Simulation summary

## Ag3Cu5 (P4/mmm, no. 123)
r²SCAN results
hull distance: 54 meV per atom
cohesive energy Ec: 3.46 eV per atom
DOS at the Fermi level: 0.29 per eV per atom
bare linear specific-heat coefficient γb: 5.44 mJ/(mol K²)
theoretical density: 9.75 g cm⁻³

## Ru2BaSb2 (I4/mmm, no. 139)
r2SCAN+rVV10 results
hull distance: 58 meV per atom
cohesive energy Ec: 4.76 eV per atom
DOS at the Fermi level: 0.32 per eV per atom
bare linear specific-heat coefficient γb: 3.75 mJ/(mol K²)
theoretical density: 8.04 g cm⁻³
energy of formation including the spin-orbit interaction: -0.520 eV per atom

## NbPdSi (Pnma)
GGA-PBEsol results
lowest ω_opt(Γ) (< 0 if imaginary): 108.0 cm-1
average linear thermal expansion coefficient at 300 K: 7.632 ×10⁻⁶ K⁻¹
thermodynamic Grüneisen parameter γth at 300 K: 1.919
Cp(300 K): 69.21 J/(mol K)
S(298.15 K): 83.13 J/(mol K)

## Ba3FeC4 (P-1)
PBEsol+DMFT results
electronic specific heat coefficient Cel/T: 51.592 mJ/(mol K²)

## Pd8As2Te (C2/m, no. 12)
r²SCAN results
hull distance: 24 meV per atom
cohesive energy Ec: 4.05 eV per atom
DOS at the Fermi level: 0.39 per eV per atom
bare linear specific-heat coefficient γb: 10.1 mJ/(mol K²)
theoretical density: 10.57 g cm⁻³
energy of formation including the spin-orbit interaction: -0.331 eV per atom

## PtRh3 (I4/mmm, no. 139)
PBEsol+DMFT results
electronic specific heat coefficient Cel/T: 16.256 mJ/(mol K²)

## ZnY8Ge3Te4 (R-3m, no. 166)
r2SCAN+rVV10 results
hull distance: 63 meV per atom
cohesive energy Ec: 4.94 eV per atom
DOS at the Fermi level: 0.35 per eV per atom
bare linear specific-heat coefficient γb: 13.3 mJ/(mol K²)
theoretical density: 5.72 g cm⁻³
energy of formation including the spin-orbit interaction: -1.275 eV per atom

## Ba4Hf3O10 (I4/mmm)
r2SCAN, harmonic, at constant volume results
Cv (r2SCAN, harmonic, T = 298 K): 357 J/(mol K)

## Fe2YSiP (I4mm, no. 107)
PBEsol+DMFT results
electronic specific heat coefficient Cel/T: 7.400 mJ/(mol K²)

## CoIr2Zr (C2/m, no. 12)
PBEsol+DMFT results
electronic specific heat coefficient Cel/T: 10.944 mJ/(mol K²)

## Y3GaTe6 (Cmc21)
first-order quasi-harmonic phonons in HSE06 (with r2SCAN's k-mesh correction) results
αL (directional avg., 300 K, HSE06): 12.2 ×10⁻⁶ K⁻¹
linear expansion coefficient α averaged over 300–1000 K with the HSE06 hybrid functional: 12.5 ×10⁻⁶ K⁻¹
HSE06 Grüneisen parameter γ at 300 K: 1.24
HSE06-calculated thermal pressure slope αV·KT at 300 K: 1.54 MPa/K
HSE06 bulk modulus (Reuss average) at 300 K: 40.7 GPa
constant-pressure heat capacity Cp at 300 K (HSE06): 246 J/(mol K)

## Sn3GeO8 (Immm)
r²SCAN results
vibrational entropy at 50 K: 8 J/(mol K)
vibrational entropy at 100 K: 42 J/(mol K)
vibrational entropy at 200 K: 125 J/(mol K)
vibrational entropy at 298 K: 203 J/(mol K)
vibrational entropy at 600 K: 377 J/(mol K)
vibrational entropy at 1000 K: 521 J/(mol K)

## Cs2ScPaTe4 (P2/m)
r2SCAN+rVV10 results
hull distance: 30 meV per atom
cohesive energy Ec: 4.14 eV per atom
DOS at the Fermi level: 0.33 per eV per atom
bare linear specific-heat coefficient γb: 6.24 mJ/(mol K²)
theoretical density: 5.84 g cm⁻³
energy of formation including the spin-orbit interaction: -1.298 eV per atom

## In3PdNi2Y3 (P-62m, no. 189)
r²SCAN results
hull distance: 26 meV per atom
cohesive energy Ec: 4.31 eV per atom
DOS at the Fermi level: 0.80 per eV per atom
bare linear specific-heat coefficient γb: 17.01 mJ/(mol K²)
theoretical density: 7.44 g cm⁻³

## Co3W (P-6m2, no. 187)
r²SCAN results
hull distance: 305 meV per atom
cohesive energy Ec: 5.23 eV per atom
DOS at the Fermi level: 0.93 per eV per atom
bare linear specific-heat coefficient γb: 8.72 mJ/(mol K²)
theoretical density: 12.21 g cm⁻³
energy of formation including the spin-orbit interaction: 0.307 eV per atom

## Nb2N (niobium subnitride) (P4_2/mnm, no. 136)
PBEsol+DMFT results
electronic specific heat coefficient Cel/T: 6.258 mJ/(mol K²)

## Ni4HfMg (F-43m, no. 216)
r²SCAN results
hull distance: 2 meV per atom
cohesive energy Ec: 4.83 eV per atom
DOS at the Fermi level: 0.67 per eV per atom
bare linear specific-heat coefficient γb: 9.48 mJ/(mol K²)
theoretical density: 9.34 g cm⁻³
energy of formation including the spin-orbit interaction: -0.382 eV per atom

## Yb5Si3 (P6_3/mcm, no. 193)
r²SCAN results
hull distance: 54 meV per atom
cohesive energy Ec: 3.62 eV per atom
DOS at the Fermi level: 2.70 per eV per atom
bare linear specific-heat coefficient γb: 50.96 mJ/(mol K²)
theoretical density: 7.82 g cm⁻³
energy of formation including the spin-orbit interaction: -0.646 eV per atom
measured: density 8.682 g/cm³ (X-ray), formation enthalpy -386.4 kJ/mol, or -0.5006 eV/atom (298 K, Knudsen effusion mass spectrometry and weight loss)

## Sn4PdCo2 (R-3m, no. 166)
r²SCAN results
hull distance: 97 meV per atom
cohesive energy Ec: 3.85 eV per atom
DOS at the Fermi level: 0.53 per eV per atom
bare linear specific-heat coefficient γb: 8.75 mJ/(mol K²)
theoretical density: 8.82 g cm⁻³
energy of formation including the spin-orbit interaction: -0.045 eV per atom

## ScBiS2 (C2/c, no. 15)
r2SCAN+rVV10 results
hull distance: 42 meV per atom
cohesive energy Ec: 4.66 eV per atom
DOS at the Fermi level: 0.13 per eV per atom
bare linear specific-heat coefficient γb: 1.16 mJ/(mol K²)
theoretical density: 5.41 g cm⁻³
energy of formation including the spin-orbit interaction: -1.424 eV per atom

## In4Zn2La3 (C2/m, no. 12)
r²SCAN results
hull distance: 23 meV per atom
cohesive energy Ec: 3.30 eV per atom
DOS at the Fermi level: 0.56 per eV per atom
bare linear specific-heat coefficient γb: 11.97 mJ/(mol K²)
theoretical density: 6.89 g cm⁻³

## Rh4BaGe6 (I-42m, no. 121)
r²SCAN results
hull distance: 76 meV per atom
cohesive energy Ec: 4.78 eV per atom
DOS at the Fermi level: 0.26 per eV per atom
bare linear specific-heat coefficient γb: 6.7 mJ/(mol K²)
theoretical density: 8.08 g cm⁻³

## Fe3Hf5 (P4/mmm, no. 123)
r²SCAN results
hull distance: 93 meV per atom
cohesive energy Ec: 5.78 eV per atom
DOS at the Fermi level: 0.64 per eV per atom
bare linear specific-heat coefficient γb: 12.08 mJ/(mol K²)
theoretical density: 12.61 g cm⁻³
energy of formation including the spin-orbit interaction: -0.062 eV per atom

## amorphous Al80Ge20 oxide
r2SCAN+rVV10 results
remark: a learned potential made the glass
vibrational entropy at 300 K: 1.67 k_B per atom
zero-point energy: 88.6 meV per atom